First-principles data

Formula, Symmetry, System, Method, Remark, Result
InLu₃C, #221, -0.8% biaxial strain in the (110) plane, GGA-PBEsol, -, density of states within about 0.2 eV of the Fermi energy 0.141 states/eV per atom; energy relative to the unstrained structure 2.032 meV per atom; mean in-plane stress (negative in compression) -1.812 GPa
Sr8P5F, P1, -, DD-RSH-CAM with spin-orbit coupling, -, calculated energy gap 1.78 eV
PtAg5, P4/mmm, -, HSE12s, -, calculated energy gap 0.00 eV
InHgKF₆, #163, -, r²SCAN, -, E(VB) − E(VB−1) 0.00 eV
Cs3LiPu2Se6, C2/m, -, r2SCAN+rVV10, -, electron DOS mass mde 7.9 m_e; effective density of states for electrons at T = 300 K 5.5e+20 cm^-3; energy difference from the first conduction band to the next with the same spin 0.02 eV; energy separation to the opposite-spin conduction band minimum 1.62 eV; hole eff. mass 7.5 m_e; effective hole mass for density of states calculations 7.2 m_e
SrH₄P₂O₄, #15, -, r2SCAN+rVV10, -, K0 23 GPa
TlNa₂As, #11, "neutral Na on the Tl site, 32-atom cell", GW (G₀W₀@r2SCAN), -, calculated largest Eg near the Fermi energy 0.730 eV; calculated E_gap (HOMO-LUMO) 0.730 eV
AgTe₂Se, #139, -, r2SCAN+rVV10, -, intensity reflection coefficient at 450 nm 73 %; intensity reflection coefficient at 550 nm 87 %; intensity reflection coefficient at 633 nm 89 %; intensity reflection coefficient at 650 nm 89 %
KNaTeO₃·3H₂O, #159, -, r²SCAN, -, "position of the strongest infrared absorption band 3375 cm-1; maximum IR mode intensity 3031 km/mol; total IR intensity 14271 km/mol; ωLO,max 3428 cm-1"
MnEuKH₆, #216, -, r²SCAN, -, electron DOS mass mde 0.73 m_e; effective density of states for electrons at T = 300 K 1.6e+19 cm^-3; energy difference from the first conduction band to the next with the same spin 0.58 eV; energy separation to the opposite-spin conduction band minimum 0.54 eV; effective hole mass for density of states calculations 33 m_e; 300 K effective density of valence-band states NV 4.6e+21 cm^-3
Al₅PtCo₄, #123, -, GGA-PBEsol, -, wavenumber of the lowest-lying optical phonon at the Brillouin zone centre (negative if imaginary) 62.70 cm-1
SnCrF₅, #71, -, r2SCAN + SOC, -, magneto-crystalline anisotropy energy density K_MCA 0.026 MJ/m³; magnetocrystalline anisotropy energy 0.018 meV per magnetic atom
N-terminated diamond(110) contacted by Sb, -, -, r²SCAN, -, interfacial energy 6.25 J/m2
ZrS2, R-3m, Nb on Zr's site, r2SCAN+rVV10 with HSE06 band edges, -, number of unpaired electrons in the +1 charge state 0.00; number of unpaired electrons in the 0 charge state 1; number of unpaired electrons in the -1 charge state 2
VTi₂HfO₈(001), #71, 9.9 Å film, HSE, -, calculated energy gap 2.11 eV
I4/mmm TiAl3(001) on I4/m CsAgO(110), -, -, r2SCAN+rVV10, this method failed a lab check: work of separation, interfacial work of separation 2.47 J/m2
AuHgRbS₂, #13, -, r2SCAN+rVV10, -, Bader partial charge averaged over Rb sites 0.83 e; Bader partial charge averaged over Hg sites 0.55 e; Bader partial charge averaged over Au sites 0.01 e; Bader partial charge averaged over S sites -0.70 e
VP4, C2/m, "(001) surface, 19.5 Å film", LDA, -, work function Φ 5.41 eV
WNbTa₂, #225, -, r²SCAN, -, calculated energy gap 0.00 eV
Mg₃B₇O₁₃S, #120, -, r²SCAN, -, band gap pressure coefficient 0.1 meV/GPa; calculated volumetric deformation potential of the energy gap -0.01 eV; calculated V(∂Eg^dir/∂V) -0.28 eV; modulus of hydrostatic compression 154 GPa
h-BN, #194, Al–Al complex (Al_{B}–Al_{B}), PBE0, Al_B–Al_B(-1) has rearranged away from the named sites, "complex binding energy (Al_{B}[-1] + Al_{B}[0] -> (Al_{B}–Al_{B})[-1], > 0 is attractive) 1.21 eV"
CuGdO₃, #167, -, r²SCAN, -, dν/dP of the highest-wavenumber mode 6.0 cm-1/GPa; Grüneisen parameter γi of the highest-wavenumber mode 1.85; minimum Grüneisen coefficient of vibrational modes with wavenumbers of at least 50 cm-1 0.4; incompressibility 188 GPa
Ir2CuZn5, I4/mmm, "neutral Ir-on-Cu antisite, 32-atom cell", r²SCAN, -, density of states within about 0.4 eV of the Fermi energy 0.315 states/eV per atom
SnCuNi₂, #139, "+2% biaxial strain in the (001) plane, other dimensions held", HSE, doubtful: it relaxed to a cell whose proportions differ from the given one's by over 8%, density of states within about 0.2 eV of the Fermi energy 0.409 states/eV per atom; Fermi velocity averaged over the Fermi surface 8.191 10⁵ m/s; energy relative to the unstrained structure 9.859 meV per atom; mean in-plane stress (negative in compression) 5.687 GPa
La3YSe4, Cmmm, -, r2SCAN+rVV10, -, energy width ΔE of the hyperbolic window 0.00 eV; average interband ε₂ between 800 and 2500 nm 4.0
BaMgSb2, P4/nmm, -, r2SCAN+rVV10, -, calculated fundamental gap including spin–orbit effects 0.00 eV
CuRuY, #62, -, r²SCAN, -, magnetic moment per atom 0.00 μB per atom
KYSiS4, P21, -, "PBEsol ΔSCF, scaled to measurement", -, predicted lowest Ce³⁺ 4f → 5d excitation energy 2.90 eV
Li₂B₂O₈H₄, #14, -, r2SCAN+rVV10, -, band gap pressure coefficient -0.2 meV/GPa; calculated volumetric deformation potential of the energy gap 0.01 eV; calculated V(∂Eg^dir/∂V) -0.02 eV; modulus of hydrostatic compression 40.3 GPa
Re₇Cr₆, #166, -, r²SCAN, -, cell volume per atom 13.1 Å^3/atom
chalcopyrite InCuSe₂, #122, -, r²SCAN, -, magnetic moment per atom 0.00 μB per atom
inverse perovskite SnLa₃N, -, -, r2SCAN+rVV10, -, elastic stiffness C11 148 GPa; elastic stiffness C12 41.2 GPa; elastic stiffness C44 41.6 GPa